Computed values

S2SnTa [No. 187] by PBEsol with the coupling to phonons => electronic heat capacity coefficient γel 3.46 mJ/(mol K²); vs measured: S2SnTa (P63/mmc): Sommerfeld coefficient 4.44 mJ/(mol K²) (at a low temperature, from the heat capacity, on a single crystal)
face-centered cubic lead, mu star: 0.09 by PBEsol, with the coupling to phonons => electronic heat capacity coefficient γel 2.42 mJ/(mol K²); vs measured: Sommerfeld coefficient 2.98 mJ/(mol K²)
molybdenum phosphide (MoP) [No. 109] by PBEsol with the coupling to phonons => electronic heat capacity coefficient γel 5.05 mJ/(mol K²); vs measured: MoP (P-6m2): Sommerfeld coefficient 2.38 mJ/(mol K²) (from the heat capacity, on a single crystal)
LaPt3Si [P4mm] by PBEsol with the coupling to phonons => electronic heat capacity coefficient γel 12.03 mJ/(mol K²); vs measured: Sommerfeld coefficient 11 mJ/(mol K²) (normal state, specific heat)